Calculated properties

Within PET-OMAD-S (machine-learned potential), silver arsenate (P-43n, no. 218) (remark: without LO-TO splitting) is found to have a highest-frequency Γ mode without LO–TO splitting of 730 cm⁻¹.
Within MS2, rock-salt TiN (Fm-3m) (remark: without LO-TO splitting) is found to have a highest-frequency Γ mode without LO–TO splitting of 546 cm⁻¹.
Within r2SCAN meta-GGA, In4GaP4Sb (R3m, no. 160) (remark: without LO-TO splitting) is found to have a highest-frequency Γ mode without LO–TO splitting of 349 cm⁻¹.
copper aluminum diselenide (P4_2/m, no. 84) (+1.5% biaxial strain in the (001) plane) was studied in SOGGA (remark: without LO-TO splitting), where its highest-frequency Γ mode without LO–TO splitting equals 430 cm⁻¹.
wolframite indium niobate (+4.5% shear strain between [100] and [010]) was studied in CAM-B3LYP (remark: without LO-TO splitting), where its highest-frequency Γ mode without LO–TO splitting equals 843 cm⁻¹. Experimentally, unstrained InNbO4 (P2/c) has a highest zone-centre phonon of 817 cm⁻¹ (powder, Raman spectroscopy).
lithium platinate (C2/m, no. 12) was studied in r2SCAN meta-GGA (remark: without LO-TO splitting), where its highest-frequency Γ mode without LO–TO splitting equals 606 cm⁻¹.
Mo2CuRh (Pmm2) was studied in PET-OMat-S (machine-learned potential) (remark: without LO-TO splitting), where its highest-frequency Γ mode without LO–TO splitting equals 235 cm⁻¹.
Within r2SCANh, beta-lutetium borate (remark: without LO-TO splitting) is found to have a highest-frequency Γ mode without LO–TO splitting of 1265 cm⁻¹.
Within r2SCAN meta-GGA, cesium osmiamate (Pnma, no. 62) (remark: has imaginary modes; without LO-TO splitting) is found to have a highest-frequency Γ mode without LO–TO splitting of 1089 cm⁻¹.
tungsten dioxide (R3m, no. 160) was studied in rVV10 (remark: without LO-TO splitting), where its highest-frequency Γ mode without LO–TO splitting equals 694 cm⁻¹.
Within DFT (PBEsol), Lu2BiO2 (I4/mmm, no. 139) (remark: without LO-TO splitting) is found to have a highest-frequency Γ mode without LO–TO splitting of 564 cm⁻¹.
CuBe2BS4 (Pmn2_1, no. 31) was studied in DFT (PBEsol) (remark: without LO-TO splitting), where its highest-frequency Γ mode without LO–TO splitting equals 690 cm⁻¹.
Ni3Pd2Al (C2/m, no. 12) was studied in DFT (PBEsol) (remark: without LO-TO splitting), where its highest-frequency Γ mode without LO–TO splitting equals 291 cm⁻¹.
Nb2PdSi2 (Immm, no. 71) was studied in PET-OMAD-S (machine-learned potential) (remark: without LO-TO splitting), where its highest-frequency Γ mode without LO–TO splitting equals 487 cm⁻¹.
Within r2SCAN+rVV10, RbGdSe2 (R-3m, no. 166) (remark: without LO-TO splitting) is found to have a highest-frequency Γ mode without LO–TO splitting of 174 cm⁻¹.
Hg4STe3 (Cm, no. 8) (on the lattice of Cd4STe3) was studied in PET-OMat-S (machine-learned potential) (remark: without LO-TO splitting), where its highest-frequency Γ mode without LO–TO splitting equals 231 cm⁻¹.